{"formula": "Co2FeMg4", "sg": "I4/mmm", "xc": "PBEsol+SOC", "net magnetic moment [μB/atom]": 0.5}
{"formula": "P-4m2 CdZnTe2 (100) [zincblende (110)] on F-43m ZnSe (110)", "xc": "r2SCAN+rVV10 with HSE06 band edges", "valence offset (film less substrate) [eV]": 0.636, "conduction offset (film less substrate) [eV]": -0.176}
{"formula": "Ca2NiN2", "sg": "C2/m", "xc": "r2SCAN meta-GGA", "log moment slope with log volume": 1.18, "hydrostatic bulk modulus [GPa]": 78.0}
{"formula": "CoPt3", "sg": "P-6m2", "xc": "r2SCAN meta-GGA", "site moments (Co) [μB]": 2.30, "measured": "CoPt3 (Pm-3m): ordered moment 1.64 μB (for Co, polarized neutron diffraction)"}
{"formula": "GaMo4Se4Te4", "sg": "F-43m", "case": "(100)-oriented surface, outermost layer Te2Se2, subsurface 2 Mo, from the bulk band edges", "xc": "r2SCAN meta-GGA", "surface electron affinity [eV]": 4.8}
{"formula": "HfO4Zr", "sg": "Pc", "case": "H-F pair (H_i–F_O), alloy with ordered site occupancy", "xc": "r2SCAN meta-GGA", "metastable transition level above valence band (+2/+1) [eV]": 4.23, "metastable transition level above valence band (+1/0) [eV]": 1.76, "metastable transition level above valence band (0/-1) [eV]": 4.33, "metastable transition level above valence band (-1/-2) [eV]": 4.18}
{"formula": "C2Mn17Sc2", "sg": "C2/m", "xc": "r2SCAN meta-GGA", "mean Bader basin volume (Sc) [Å³]": 11.9, "mean Bader basin volume (Mn) [Å³]": 14.4, "mean Bader basin volume (C) [Å³]": 12.2}
{"formula": "Mg2Pd3", "sg": "P4/mmm", "xc": "r2SCAN meta-GGA", "states at the Fermi level per eV per atom of its element (Pd 4d)": 0.25}
{"formula": "Co3PtSc4", "sg": "R-3m", "xc": "r2SCAN meta-GGA", "remark": "metallic, and in good metals electrons carry most of the heat", "bulk over shear modulus": 1.71, "longitudinal sound speed [km/s]": 5.33, "transverse sound speed [km/s]": 3.05, "mean sound speed [km/s]": 3.39, "Debye temperature [K]": 400, "minimum lattice thermal conductivity [W/(m K)]": 1.0}
{"formula": "MoO3-II", "sg": "P2_1/m", "case": "Sb on the Mo site (Sb_Mo), Δμ from equilibrium with the host's decomposition products", "xc": "r2SCAN+rVV10 with HSE06 band edges", "formation energy with Fermi level in mid gap [eV]": 2.38}
{"formula": "Ag2La4N", "sg": "P2_1/m", "xc": "r2SCAN meta-GGA", "mean Bader charge (La) [e]": 1.27, "mean Bader charge (Ag) [e]": -1.68, "mean Bader charge (N) [e]": -1.74}
{"formula": "Mg3SSe2", "sg": "Immm", "case": "p-type carriers", "xc": "HSE06+SOC", "Seebeck coefficient at 900 K (doping 1e+18 per cm³) [μV/K]": 720, "Seebeck coefficient at 900 K (doping 1e+19 per cm³) [μV/K]": 522, "Seebeck coefficient at 900 K (doping 1e+20 per cm³) [μV/K]": 326, "Seebeck coefficient at 900 K (doping 1e+21 per cm³) [μV/K]": 151}